Calculated properties

Crystal, Space group, Case, Functional, Mean atomic volume [Å³ per atom], measured
orthorhombic V5Ir, Cmmm, at a pressure of 8 GPa, DFT-PBEsol, 12.6, -
trigonal CaCu2F9, P321, -, DFT (r2SCAN), 12.5, -
trigonal Na2UF6, P-3, -, r2SCAN+U, 12.8, Na2UF6 (P3): volume 13.01 Å³/atom (diffraction)
orthorhombic AlV2O4, P212121, -, r2SCAN+U, 10.6, AlV2O4 (Fd-3m): volume 9.82 Å³/atom (diffraction)
trigonal RbCdAsF6, P312, -, DFT (r2SCAN), 19.1, -
cubic Cu3NiTe4, P-43m, -, hybrid DFT (HSE06), 24.4, -
cubic Au3Ge, Pm-3m, -, WC, 17.5, -
tetragonal Li2CuAsS4, I-42m, -, DFT-PBEsol, 18.8, -
klockmannite CuSe, -, -, r2SCAN+D3, 19.5, volume 19.31 Å³/atom (diffraction)
rhombohedral ordered Sr0.5Ca0.5S, R-3m, -, DFT (r2SCAN), 25.4, -
monoclinic AcVOSe2, C2/m, -, DFT (r2SCAN), 20.5, -
triclinic Tl2AuAsBr6, P1, -, r2SCAN+rVV10, 30.9, -